Calculated properties

Within r2SCAN+rVV10, V3(P2S6)2 [C2, No. 5] is found to have a volume of 20.2 Å³/atom.
Within optB86b-vdW, Te-I is found to have a volume of 33.3 Å³/atom. As measured, Te (P3121) has a volume of 33.77 Å³/atom (diffraction).
V5MoRu4 [P4/mmm, No. 123] was studied in DFT-r2SCAN, where its volume equals 13.5 Å³/atom.
Sr2Cu2TeSeF2 [P4mm, No. 99] was studied in DFT-r2SCAN, where its volume equals 19.4 Å³/atom.
Within r2SCAN+rVV10, Bi4MgS7 [Cm, No. 8] is found to have a volume of 24.6 Å³/atom.
AcCuOTe [P4/nmm, No. 129] was studied in HISS, where its volume equals 21.9 Å³/atom.
Within DFT-r2SCAN, Rh3Ir2Cu [P4/mmm, No. 123] is found to have a volume of 13.6 Å³/atom.
NdCoC2 [Cc, No. 9] was studied in DFT-r2SCAN, where its volume equals 12.9 Å³/atom.
Within DFT-r2SCAN, Si3N [P6_322, No. 182] is found to have a volume of 12.2 Å³/atom.
Within vdW-DF2, PbCd2SeTe2 [P3m1, No. 156] is found to have a volume of 32.3 Å³/atom.
monoclinic AgSCN was studied in DFT-r2SCAN, where its volume equals 17.9 Å³/atom. Experimentally, it has a volume of 18.00 Å³/atom (293 K, diffraction).
Within SevenNet-l3i5 (machine-learned potential), A15 Fe [Pm-3n, No. 223] is found to have a volume of 11.5 Å³/atom. Experimentally, Fe (Im-3m) has a volume of 11.77 Å³/atom (300 K, diffraction).